1. MnFeO(BO3) in Pnma: r2SCAN+U field gradient Vzz (Mn) 2.19 ×10²¹ V/m², field gradient's asymmetry (Mn) 0.32, quadrupole coupling size (Mn) 17.5 MHz, highest NQR line (Mn) 5.15 MHz, field gradient Vzz (Fe) 5.16 ×10²¹ V/m², field gradient's asymmetry (Fe) 0.40
2. Rb3 S2 Ta1 Te2 in #42: r2SCAN+rVV10 field gradient Vzz (S) -1.76 ×10²¹ V/m², field gradient's asymmetry (S) 0.66, quadrupole coupling size (S) 2.95 MHz, highest NQR line (S) 1.58 MHz
3. Fe1 Pd3 Zn2 in #123: r²SCAN field gradient Vzz (Fe) 3.45 ×10²¹ V/m², field gradient's asymmetry (Fe) 0.00, field gradient Vzz (Zn) -1.78 ×10²¹ V/m², field gradient's asymmetry (Zn) 0.00, quadrupole coupling size (Zn) 5.26 MHz, highest NQR line (Zn) 1.58 MHz
4. baddeleyite-type TiO2 in P21/c: r²SCAN field gradient Vzz (Ti) 2.70 ×10²¹ V/m², field gradient's asymmetry (Ti) 0.37, quadrupole coupling size (Ti) 16.1 MHz, highest NQR line (Ti) 3.40 MHz [lab value: TiO2 (I41/amd): quadrupole coupling = 4.79 MHz (for Ti, for ⁴⁹Ti, at room temperature, by nuclear magnetic resonance, on a powder); TiO2 (P42/mnm): field gradient asymmetry = 0.19 (for Ti, at room temperature, by nuclear magnetic resonance, on a powder)]
5. Ag4Ga2Al in P-1: r²SCAN field gradient Vzz (Ga) 3.78 ×10²¹ V/m², field gradient's asymmetry (Ga) 0.46, quadrupole coupling size (Ga) 15.6 MHz, highest NQR line (Ga) 8.09 MHz, field gradient Vzz (Al) -1.15 ×10²¹ V/m², field gradient's asymmetry (Al) 0.84
6. C20H15BrN2OS in #2: r2SCAN+rVV10 field gradient Vzz (O) -15.6 ×10²¹ V/m², field gradient's asymmetry (O) 0.08, quadrupole coupling size (O) 9.65 MHz, highest NQR line (O) 2.89 MHz, field gradient Vzz (S) 19.2 ×10²¹ V/m², field gradient's asymmetry (S) 0.96
7. Ca2BiZnO5 in Cmc21: r²SCAN field gradient Vzz (Bi) -18.7 ×10²¹ V/m², field gradient's asymmetry (Bi) 0.09, quadrupole coupling size (Bi) 191 MHz, highest NQR line (Bi) 31.8 MHz, field gradient Vzz (Zn) -3.18 ×10²¹ V/m², field gradient's asymmetry (Zn) 0.61
8. Sr3InN3 in P63/m: r²SCAN field gradient Vzz (Sr) 9.83 ×10²¹ V/m², field gradient's asymmetry (Sr) 0.05, quadrupole coupling size (Sr) 72.5 MHz, highest NQR line (Sr) 12.1 MHz, field gradient Vzz (In) 30.7 ×10²¹ V/m², field gradient's asymmetry (In) 0.00
9. La2 Pt3 Si4 Tc1 in #115: r²SCAN field gradient Vzz (La) 1.99 ×10²¹ V/m², quadrupole coupling size (La) 9.89 MHz, highest NQR line (La) 2.11 MHz, field gradient's asymmetry (Tc) 0.00
10. C38H34N6O2 in #2: r2SCAN+rVV10 field gradient Vzz (O) -16.8 ×10²¹ V/m², field gradient's asymmetry (O) 0.94, quadrupole coupling size (O) 10.4 MHz, highest NQR line (O) 2.78 MHz
11. Ca2 Cu1 P2 in #12: r²SCAN field gradient Vzz (Cu) 9.04 ×10²¹ V/m², field gradient's asymmetry (Cu) 0.20, quadrupole coupling size (Cu) 48.1 MHz, highest NQR line (Cu) 24.2 MHz
12. Ga1 In1 La2 Se5 in #36: r2SCAN+rVV10 field gradient Vzz (In) 4.15 ×10²¹ V/m², field gradient's asymmetry (In) 0.65, quadrupole coupling size (In) 77.4 MHz, highest NQR line (In) 12.5 MHz, field gradient Vzz (Ga) -3.25 ×10²¹ V/m², field gradient's asymmetry (Ga) 0.35